Q: What does r²SCAN give for AuAgSn4 in P4/mmm?
A: The heat of formation is 0.05 eV per atom.

Task: estimate the HSE06 result for TaVCN in P6_3mc, #186.
Answer: heat of formation -0.87 eV per atom

Task: estimate the PBEsol result for Al2CO in I-42d.
Answer: heat of formation -1.27 eV per atom

Q: What does r²SCAN+rVV10 give for Rb2SiAs2 in Ibam, #72?
A: The heat of formation is -0.58 eV per atom.

Q: What does mBEEF give for BaSrFeSbO6 in F-43m, #216?
A: The heat of formation is -2.36 eV per atom.

Q: What does r²SCAN+rVV10 give for AlGaP2O8 in C2?
A: The heat of formation is -2.60 eV per atom.

Q: What does r²SCAN+rVV10 give for Y2SnSb in Cmcm?
A: The heat of formation is -1.13 eV per atom.

Q: What does revPBE give for zinc-blende MnS?
A: The heat of formation is -0.68 eV per atom.
Experiment gives it a formation enthalpy of -47.6 kcal/mol (β, sphalerite, 298 K).

Task: estimate the r²SCAN result for Fe6NiRh in Cmmm, #65.
Answer: heat of formation -0.09 eV per atom

Q: What does r²SCAN+rVV10 give for Na2ScNpTe4 in P2/m, #10?
A: The heat of formation is -1.36 eV per atom.

Q: What does r²SCAN give for Zr2Nb2Ru in I4/mmm, #139?
A: The heat of formation is -0.26 eV per atom.

Q: What does r²SCAN+rVV10 give for TlAgICl in P3m1?
A: The heat of formation is -0.68 eV per atom.

Q: What does PBE+U give for Ba2CaV2O7 in Cmc21?
A: The heat of formation is -2.92 eV per atom.

Task: estimate the r²SCAN+U result for KCrCl2F in P4/mmm, #123.
Answer: heat of formation -2.12 eV per atom

Task: estimate the r²SCAN result for Fe3P in I-4, #82.
Answer: heat of formation -0.26 eV per atom
Experimentally, Fe3P (I-4) has a formation enthalpy of -40 kcal/mol (298 K).

Q: What does PBEsol give for Co2FeGa in Fm-3m, #225?
A: The heat of formation is -0.23 eV per atom.
As measured, it has a formation enthalpy of -103.2 kJ/mol (powder, 298 K, high-temperature direct synthesis calorimetry).